Computed values

- RbEuCr2O8 [C2/m]: r2SCAN mean electron mass 22.00 electron masses
- trigonal ScTiSbO6 [P-31c]: r2SCAN electron Frohlich coupling 3.05, electron polaron binding 247 meV, hole Frohlich coupling 5.26, mean longitudinal polar phonon 78 meV
- chalcostibite copper antimony disulfide: the RPA on parting layers (on PBEsol's orbitals, with r2SCAN+D4's spacing and relaxation) exfoliation energy by the RPA 50.2 meV/Å²
- P6/mmm YSi2(11-20) on Fm-3m RaF2(111): r2SCAN+rVV10 shortest distance across 2.19 Å, interface dipole 0.86 eV
- tetragonal RbBaUO4 [I4mm]: r2SCAN+U volume 18.8 Å³ per atom
- tetragonal ordered Ba0.5Ca0.5Zn [P4/mmm]: r2SCAN plasma frequency 4.54 eV, rms Fermi velocity 5.57 ×10⁵ m/s, resistivity times mean free path 14.6 ×10⁻¹⁶ Ω m², lowest plasma frequency 4.22 eV, highest plasma frequency 4.70 eV, resistivity times mean free path along best axis 13.5 ×10⁻¹⁶ Ω m²
- triclinic Cu3OF5 [P1]: r2SCAN nearest neighbours (Cu–F) 1.85 Å, nearest neighbours (Cu–O) 1.85 Å
- HfSi2/6H-SiC(0001) Schottky contact: r2SCAN interface energy 1.69 J/m²
- monoclinic CsAsO3 [P21/c]: r2SCAN+rVV10 density 4.32 g/cm³, energy above competing phases -12 meV/atom, cohesive energy 4.20 eV/atom
- InSbSe [C2/m]: r2SCAN net moment 0.00 μB per atom
- L12 PdCu3 [Pm-3m], uniaxial [001] strain of +2%, laterally clamped: EAM (force field) energy relative to the unstrained cell 2.115 meV/atom, uniaxial stress, positive in tension 2.638 GPa
- rhombohedral Ba2MgTe3O12 [R-3m]: r2SCAN hole mass (in the ab plane) 4.9 m_e, hole mass (along c) 1.6 m_e
- orthorhombic Zr3NiIr2Zn2Al [Amm2]: r2SCAN volume 16.6 Å³ per atom
- triclinic Cs2Hg3Sn2S8 [P-1]: r2SCAN+rVV10 mean electron mass 0.34 electron masses
- Na2AgCuF6 [P21/c]: r2SCAN distance to the next valence band of its spin 0.00 eV
- monoclinic RhSnS [P21/c], Cl at the S position: r2SCAN with HSE06 band edges (remark: further charges may be stable) unpaired electrons (charge +1) 0.00, unpaired electrons (charge 0) 1
- monoclinic CoAu2F8 [C2/m]: r2SCAN+U+rVV10 field gradient Vzz (Co) 4.51 ×10²¹ V/m², field gradient's asymmetry (Co) 0.26, quadrupole coupling size (Co) 45.8 MHz, highest NQR line (Co) 9.74 MHz
- orthorhombic GST124 [Pbam]: r2SCAN with spin–orbit coupling (remark: The undoped crystal's own electrons and holes change the coefficient by 10 μV/K or more up to 10¹⁸ per cm³ at 300 K, up to 10²⁰ at 600 K and up to 10²⁰ at 900 K, and the second set's often at heavier doping and lower temperature too. Those values, of which some even have their sign reversed, hang on the gap, and on giving electrons and holes the same relaxation time. r2SCAN usually makes a gap too narrow. HSE06 gives these bands a gap of 0.38 eV) undoped carriers of each sign (300 K) 6.7e+17 per cm³, undoped carriers of each sign (600 K) 1.2e+19 per cm³, undoped carriers of each sign (900 K) 4.5e+19 per cm³
- tetragonal MnGe2O6 [P42/mnm], start: r²SCAN: G0W0@r2SCAN band gap by G0W0 from r2SCAN 3.29 eV, least direct gap within one spin by G0W0 from r2SCAN 3.36 eV, splitting of the conduction edge between the spins by G0W0 from r2SCAN 0.00 eV, splitting of the valence edge between the spins by G0W0 from r2SCAN 0.00 eV
- cubic Cu3NbSe4(110)/cubic Rb2O(110) heterostructure: r2SCAN+rVV10 with HSE06 band edges valence offset (film less substrate) -1.28 eV, conduction offset (film less substrate) -1.87 eV
- Ca2TaMoO6 [C2/m]: r2SCAN+U net moment 0.00 μB per atom
- Cs2LiHfSb2 [Ibam]: r2SCAN+rVV10 field gradient Vzz (Sb) 12.2 ×10²¹ V/m², field gradient's asymmetry (Sb) 0.26, quadrupole coupling size (Sb) 161 MHz, highest NQR line (Sb) 47.6 MHz
- monoclinic Gd2Mn2C3 [C2/m], double counting: fixed, bands: pbesol, kelvin: 600: PBEsol+DMFT at 600 K with a fixed double counting resistivity's change with a tenth of the assumed scattering rate 68 %
- Y5IrAg4 [P4/mmm]: r2SCAN reflectance (450 nm) 35 %, reflectance (550 nm) 39 %, reflectance (633 nm) 51 %, reflectance (650 nm) 53 %
- double perovskite Sr2CoUO6, at a temperature of 600 K: r2SCAN+U lattice thermal conductivity within one 100 nm grain (a) 1.8 W/(m K), lattice thermal conductivity within one 100 nm grain (b) 1.6 W/(m K), lattice thermal conductivity within one 100 nm grain (c) 1.7 W/(m K)
- Ba2CaTe3 [P-3m1], interstitial Te: HSE06 (remark: further charges may be stable) transition level above valence band (+2/0) 0.17 eV, transition level below conduction band (+2/0) 2.01 eV
- Y4IrSe3 [Cmmm]: r2SCAN elastic constant (C44) 32.3 GPa, elastic constant (C55) 61.9 GPa, elastic constant (C66) 37.0 GPa
- monoclinic BiMnO(PO4) [P21/c]: r2SCAN+U volume 13.5 Å³ per atom [experimental value: volume = 13.35 Å³/atom (diffraction)]
- monoclinic Cs3LaPu2Se6 [C2/m]: r2SCAN+rVV10 mean Bader charge (Cs) 0.77 e, mean Bader charge (La) 1.85 e, mean Bader charge (Pu) 1.75 e, mean Bader charge (Se) -1.28 e
- rhombohedral Nd2Zn15Ge2 [R-3m]: r2SCAN field gradient Vzz (Ge) -6.73 ×10²¹ V/m², field gradient's asymmetry (Ge) 0.00, quadrupole coupling size (Ge) 31.9 MHz, highest NQR line (Ge) 5.32 MHz
- trigonal LaIr2O6 [P-31m]: r2SCAN density of states within about 0.4 eV of the Fermi level 0.432 states/eV per atom, spin polarisation near the Fermi level -39.24 %, largest spin moment on one atom 0.739 μB
- Si2(CN2)N2 [Aea2], Ta on C's site: r2SCAN with HSE06 band edges (remark: further charges may be stable) zero phonon line (hole capture at charge 0) 3.16 eV, relaxation energy (hole capture at charge 0) 1.71 eV, mean phonon energy (hole capture at charge 0) 81 meV, lower bound on the Huang Rhys factor (hole capture at charge 0) 21.0, classical barrier to nonradiative capture (hole capture at charge 0) 0.31 eV, emission peak if radiative (hole capture at charge 0) 1.45 eV